Calculations on trigonal La2SiCl2 (P-3m1) with r2SCAN+rVV10 yield a conduction-band effective mass of 0.40 m_0.

Calculations on monoclinic C6H10Cl2CuN14 (P21/c) with r2SCAN+rVV10 yield a conduction-band effective mass of 6.70 m_0.

With DFT (r2SCAN), we obtain for trigonal Fr3KTe2O8 (P-3m1) a conduction-band effective mass of 0.53 m_0.

With DFT (r2SCAN), we obtain for monoclinic Mg2VNi3Sb3 (Cc) a conduction-band effective mass of 2.50 m_0.

With r2SCAN+rVV10, we obtain for monoclinic FrBaTaS4 (P21/m) a conduction-band effective mass of 3.00 m_0.

Calculations on trigonal Sr3As2 (strontium arsenide) (P-3m1) with r2SCAN+rVV10 yield a conduction-band effective mass of 0.50 m_0.

Calculations on orthorhombic Sc2TaAsO8 (Cmmm) with DFT (PBEsol) yield a conduction-band effective mass of 0.66 m_0.

Calculations on Rb2N2Se (C2/c) with r2SCAN+rVV10 yield a conduction-band effective mass of 1.50 m_0.

Calculations on trigonal Sc2In3AlN6 (P3m1) with AK13 yield a conduction-band effective mass of 0.63 m_0.

Calculations on monoclinic ordered Sn0.25Si0.375Ge0.375 (Pm) with hybrid DFT (HSE06) (remark: doubtful) yield a conduction-band effective mass of 0.12 m_0.

With DFT (PBEsol), we obtain for orthorhombic FrLiS (Cmcm) a conduction-band effective mass of 0.30 m_0.

With HISS, we obtain for monoclinic CoPSe (cobalt phosphoselenide) (P21/c) a conduction-band effective mass of 0.66 m_0.

With DFT (r2SCAN), we obtain for triclinic SrP2O6 (strontium metaphosphate) (P-1) a conduction-band effective mass of 0.53 m_0.

Calculations on monoclinic ordered Li0.5Na0.5Ta0.5Nb0.5Se3 (Cm) ((1,1) superlattice) with DFT (PBEsol) yield a conduction-band effective mass of 0.65 m_0.

With DFT (r2SCAN), we obtain for orthorhombic Bi2O2Se (bismuth oxyselenide) (Immm) a conduction-band effective mass of 0.32 m_0. Experimentally, Bi2O2Se (body-centred tetragonal, I4/mmm) has an electron mass of 0.14 m_e (single crystal, in the basal plane, 10 K, ARPES).

With DFT (r2SCAN), we obtain for tetragonal SmZnAsO (P4/nmm) a conduction-band effective mass of 0.28 m_0.